DFT results

Within DFT-r2SCAN, ZrTa5Mo6 intermetallic (Immm) is found to have an energy above hull of 46 meV/atom, a cohesive energy of 6.74 eV/atom, a states at Fermi level of 0.80 per eV per atom, an unenhanced Sommerfeld coefficient of 22.7 mJ/(mol K²), a density of 12.87 g/cm³ and a formation energy with spin-orbit coupling of -0.143 eV/atom.
Within DFT-r2SCAN, hafnium cobalt boride (HfCo3B) (Pm-3m) is found to have an energy above hull of 120 meV/atom, a cohesive energy of 5.65 eV/atom, a states at Fermi level of 0.25 per eV per atom, an unenhanced Sommerfeld coefficient of 3.00 mJ/(mol K²), a density of 10.73 g/cm³ and a formation energy with spin-orbit coupling of -0.306 eV/atom.
Within DFT-r2SCAN, Rh6PtAl intermetallic (C2/m) is found to have an energy above hull of 46 meV/atom, a cohesive energy of 5.51 eV/atom, a states at Fermi level of 1.11 per eV per atom, an unenhanced Sommerfeld coefficient of 20.96 mJ/(mol K²), a density of 12.55 g/cm³ and a formation energy with spin-orbit coupling of -0.273 eV/atom.
Within DFT-r2SCAN, LaMgIn2 intermetallic (P4/mmm) is found to have an energy above hull of 36 meV/atom, a cohesive energy of 3.11 eV/atom, a states at Fermi level of 0.36 per eV per atom, an unenhanced Sommerfeld coefficient of 3.36 mJ/(mol K²) and a density of 6.08 g/cm³.
zirconium rhodium carbide (Zr4RhC2) (Cmcm) was studied in DFT-r2SCAN, where its energy above hull equals 56 meV/atom, its cohesive energy equals 7.03 eV/atom, its states at Fermi level equals 0.39 per eV per atom, its unenhanced Sommerfeld coefficient equals 6.44 mJ/(mol K²) and its density equals 7.19 g/cm³.
lanthanum nickel iridium silicide (La2Ni3IrSi4) (P-4m2) was studied in DFT-r2SCAN, where its energy above hull equals 0.0 meV/atom, its cohesive energy equals 5.63 eV/atom, its states at Fermi level equals 0.47 per eV per atom, its unenhanced Sommerfeld coefficient equals 11.1 mJ/(mol K²), its density equals 7.67 g/cm³ and its formation energy with spin-orbit coupling equals -0.865 eV/atom.
PbTaS2 (P63/mmc) was studied in DFT-r2SCAN, where its energy above hull equals 0.0 meV/atom, its cohesive energy equals 5.18 eV/atom, its states at Fermi level equals 0.30 per eV per atom, its unenhanced Sommerfeld coefficient equals 2.88 mJ/(mol K²), its density equals 8.56 g/cm³ and its formation energy with spin-orbit coupling equals -0.996 eV/atom. Experiment gives it a Sommerfeld coefficient of 6.08 mJ/(mol K²) (on a single crystal).
Ca8Pd2In intermetallic (C2/m) was studied in DFT-r2SCAN, where its energy above hull equals 64 meV/atom, its cohesive energy equals 2.86 eV/atom, its states at Fermi level equals 0.59 per eV per atom, its unenhanced Sommerfeld coefficient equals 15.4 mJ/(mol K²) and its density equals 3.10 g/cm³.
Within DFT-r2SCAN, MnNi3 intermetallic (Pmmm) is found to have an energy above hull of 93 meV/atom, a cohesive energy of 4.41 eV/atom, a states at Fermi level of 0.68 per eV per atom, an unenhanced Sommerfeld coefficient of 6.44 mJ/(mol K²) and a density of 8.50 g/cm³.
Within DFT-r2SCAN, SrRhPdSb2 (P4/nmm) is found to have an energy above hull of 32 meV/atom, a cohesive energy of 4.08 eV/atom, a states at Fermi level of 0.55 per eV per atom, an unenhanced Sommerfeld coefficient of 6.45 mJ/(mol K²), a density of 7.86 g/cm³ and a formation energy with spin-orbit coupling of -0.787 eV/atom.
Within DFT-r2SCAN, calcium magnesium copper silicide (Ca2MgCu4Si3) (P-4m2) is found to have an energy above hull of 45 meV/atom, a cohesive energy of 3.88 eV/atom, a states at Fermi level of 0.38 per eV per atom, an unenhanced Sommerfeld coefficient of 9.0 mJ/(mol K²) and a density of 4.37 g/cm³.
Within DFT-r2SCAN, CaNi4Ir intermetallic (Cmmm) is found to have an energy above hull of 76 meV/atom, a cohesive energy of 4.77 eV/atom, a states at Fermi level of 0.97 per eV per atom, an unenhanced Sommerfeld coefficient of 13.68 mJ/(mol K²), a density of 9.14 g/cm³ and a formation energy with spin-orbit coupling of -0.135 eV/atom.
americium zirconium titanium oxide (Am2ZrTiO6) (I4/m) was studied in r2SCAN+U, where its energy above hull equals 27 meV/atom, its states at Fermi level equals 0.08 per eV per atom, its unenhanced Sommerfeld coefficient equals 1.9 mJ/(mol K²), its density equals 9.30 g/cm³ and its formation energy with spin-orbit coupling equals -3.390 eV/atom.
Within DFT-r2SCAN, Rh4Pt4In intermetallic (I4/mmm) is found to have an energy above hull of 69 meV/atom, a cohesive energy of 5.34 eV/atom, a states at Fermi level of 1.29 per eV per atom, an unenhanced Sommerfeld coefficient of 27.45 mJ/(mol K²), a density of 16.07 g/cm³ and a formation energy with spin-orbit coupling of -0.129 eV/atom.
Within DFT-r2SCAN, Ca3Rh2Zn9 intermetallic (Immm) is found to have an energy above hull of 25 meV/atom, a cohesive energy of 2.54 eV/atom, a states at Fermi level of 0.44 per eV per atom, an unenhanced Sommerfeld coefficient of 14.7 mJ/(mol K²) and a density of 6.10 g/cm³.
Within DFT-r2SCAN, strontium silver tin antimonide (Sr2Ag4Sn3Sb) (P-4m2) is found to have an energy above hull of 83 meV/atom, a cohesive energy of 3.11 eV/atom, a states at Fermi level of 0.38 per eV per atom, an unenhanced Sommerfeld coefficient of 9.0 mJ/(mol K²), a density of 6.98 g/cm³ and a formation energy with spin-orbit coupling of -0.371 eV/atom.
Mg3NiCu2 (Cmmm) was studied in DFT-r2SCAN, where its energy above hull equals 62 meV/atom, its cohesive energy equals 2.99 eV/atom, its states at Fermi level equals 0.37 per eV per atom, its unenhanced Sommerfeld coefficient equals 5.28 mJ/(mol K²) and its density equals 4.88 g/cm³.
Al1 C2 Sb1 Ti4 (P-6m2) was studied in DFT-r2SCAN, where its energy above hull equals 43 meV/atom, its cohesive energy equals 5.77 eV/atom, its states at Fermi level equals 0.36 per eV per atom, its unenhanced Sommerfeld coefficient equals 6.72 mJ/(mol K²), its density equals 5.25 g/cm³ and its formation energy with spin-orbit coupling equals -0.761 eV/atom.
Y5Rh4Zn (P4/mmm) was studied in DFT-r2SCAN, where its energy above hull equals 10 meV/atom, its cohesive energy equals 5.16 eV/atom, its states at Fermi level equals 0.46 per eV per atom, its unenhanced Sommerfeld coefficient equals 10.9 mJ/(mol K²) and its density equals 7.48 g/cm³.
potassium gallium antimonide (K3Ga2Sb2) (Immm) was studied in r2SCAN+rVV10, where its energy above hull equals 0.0 meV/atom, its cohesive energy equals 2.55 eV/atom, its states at Fermi level equals 0.26 per eV per atom, its unenhanced Sommerfeld coefficient equals 4.27 mJ/(mol K²), its density equals 3.54 g/cm³ and its formation energy with spin-orbit coupling equals -0.494 eV/atom.
Ni6ZnP3 (Cmc21) was studied in DFT-r2SCAN, where its energy above hull equals 64 meV/atom, its cohesive energy equals 4.37 eV/atom, its states at Fermi level equals 0.36 per eV per atom, its unenhanced Sommerfeld coefficient equals 8.5 mJ/(mol K²) and its density equals 7.17 g/cm³.
Within DFT-r2SCAN, MgAg2ZnGa2 (P21/m) is found to have an energy above hull of 83 meV/atom, a cohesive energy of 2.45 eV/atom, a states at Fermi level of 0.24 per eV per atom, an unenhanced Sommerfeld coefficient of 3.42 mJ/(mol K²) and a density of 6.75 g/cm³.
Within DFT-r2SCAN, hafnium palladium germanide (HfPdGe) (P2_1/m) is found to have an energy above hull of 0.0 meV/atom, a cohesive energy of 5.64 eV/atom, a states at Fermi level of 0.21 per eV per atom, an unenhanced Sommerfeld coefficient of 1.50 mJ/(mol K²), a density of 11.8 g/cm³ and a formation energy with spin-orbit coupling of -0.853 eV/atom.
niobium phosphide (Nb5P4) (I4/m) was studied in DFT-r2SCAN, where its energy above hull equals 179 meV/atom, its cohesive energy equals 5.95 eV/atom, its states at Fermi level equals 0.37 per eV per atom, its unenhanced Sommerfeld coefficient equals 7.83 mJ/(mol K²) and its density equals 6.07 g/cm³.
Within DFT-r2SCAN, NbCo3 (P63/mmc) is found to have an energy above hull of 40 meV/atom, a cohesive energy of 5.18 eV/atom, a states at Fermi level of 0.63 per eV per atom, an unenhanced Sommerfeld coefficient of 5.92 mJ/(mol K²) and a density of 9.28 g/cm³.
Within r2SCAN+U, CuZnRhO4 (Imma) is found to have an energy above hull of 40 meV/atom, a states at Fermi level of 0.29 per eV per atom, an unenhanced Sommerfeld coefficient of 4.76 mJ/(mol K²) and a density of 6.46 g/cm³.
TaV3Mo6 intermetallic (P-1) was studied in DFT-r2SCAN, where its energy above hull equals 58 meV/atom, its cohesive energy equals 5.67 eV/atom, its states at Fermi level equals 0.60 per eV per atom, its unenhanced Sommerfeld coefficient equals 14.2 mJ/(mol K²), its density equals 9.99 g/cm³ and its formation energy with spin-orbit coupling equals -0.095 eV/atom.
Within DFT-r2SCAN, magnesium zinc rhodium oxide (MgZnRhO4) (Imma) is found to have an energy above hull of 15 meV/atom, a cohesive energy of 4.57 eV/atom, a states at Fermi level of 0.13 per eV per atom, an unenhanced Sommerfeld coefficient of 2.17 mJ/(mol K²) and a density of 5.67 g/cm³.
Within DFT-r2SCAN, Ba3Ag2In4 (C2/m) is found to have an energy above hull of 41 meV/atom, a cohesive energy of 2.88 eV/atom, a states at Fermi level of 0.68 per eV per atom, an unenhanced Sommerfeld coefficient of 14.40 mJ/(mol K²) and a density of 6.30 g/cm³.
Within DFT-r2SCAN, YAu6Ga intermetallic (C2/m) is found to have an energy above hull of 54 meV/atom, a cohesive energy of 3.83 eV/atom, a states at Fermi level of 0.28 per eV per atom, an unenhanced Sommerfeld coefficient of 5.28 mJ/(mol K²), a density of 15.05 g/cm³ and a formation energy with spin-orbit coupling of -0.397 eV/atom.
Within DFT-r2SCAN, yttrium nickel silicide (YNi10Si2) (P4/nmm) is found to have an energy above hull of 17 meV/atom, a cohesive energy of 5.02 eV/atom, a states at Fermi level of 0.73 per eV per atom, an unenhanced Sommerfeld coefficient of 22.4 mJ/(mol K²) and a density of 7.99 g/cm³.
BaPtSn intermetallic (P2_13) was studied in DFT-r2SCAN, where its energy above hull equals 0.0 meV/atom, its cohesive energy equals 4.62 eV/atom, its states at Fermi level equals 0.20 per eV per atom, its unenhanced Sommerfeld coefficient equals 1.41 mJ/(mol K²), its density equals 8.20 g/cm³ and its formation energy with spin-orbit coupling equals -0.938 eV/atom.